{"formula": "Al₂PdIr₂FeTi₂", "sg": "P4̄m2", "xc": "PBEsol+DMFT", "electronic heat capacity coefficient γ [mJ/(mol K²)]": 15.832}
{"formula": "GaFe₆Ge", "sg": "P6̄m2", "xc": "PBEsol+DMFT", "electronic heat capacity coefficient γ [mJ/(mol K²)]": 229.76}
{"formula": "PdS", "sg": "P6₃/mmc", "xc": "PBEsol+DMFT", "electronic heat capacity coefficient γ [mJ/(mol K²)]": 2.354}
{"formula": "AuCrZr₂", "sg": "Fm3̄m", "xc": "PBEsol+DMFT", "electronic heat capacity coefficient γ [mJ/(mol K²)]": 17.028}
{"formula": "NiSe₂", "sg": "P3̄m1", "case": "(0001)-plane biaxial strain: -2.4%", "observed": "unstrained NiSe2 (Pa-3): Sommerfeld coefficient = 8.49 mJ/(mol K²) (by heat capacity)", "xc": "PBEsol+DMFT", "electronic heat capacity coefficient γ [mJ/(mol K²)]": 3.894}
{"formula": "B19 PdTi", "xc": "PBEsol+DMFT", "electronic heat capacity coefficient γ [mJ/(mol K²)]": 7.106}
{"formula": "Cs2NiRhS4", "sg": "P2/c", "xc": "PBEsol+DMFT", "electronic heat capacity coefficient γ [mJ/(mol K²)]": 34.952}
{"formula": "MoSi3C4", "sg": "P3m1", "xc": "PBEsol+DMFT", "electronic heat capacity coefficient γ [mJ/(mol K²)]": 3.192}
{"formula": "SnNb₂Zr₂Ge", "sg": "Cmcm", "xc": "PBEsol+DMFT", "electronic heat capacity coefficient γ [mJ/(mol K²)]": 8.166}
{"formula": "VTiGe", "sg": "Ima2", "xc": "PBEsol+DMFT", "electronic heat capacity coefficient γ [mJ/(mol K²)]": 7.125}
{"formula": "MoW₂SiC₄", "sg": "P3m1", "case": "P3m1 atomic arrangement with 40% mixed pairs", "xc": "PBEsol+DMFT", "electronic heat capacity coefficient γ [mJ/(mol K²)]": 10.464}
{"formula": "Co₂CaO₆", "sg": "P3̄1m", "case": "+0.75% strain applied along the [112̄0] axis", "xc": "PBEsol+DMFT", "electronic heat capacity coefficient γ [mJ/(mol K²)]": 89.163}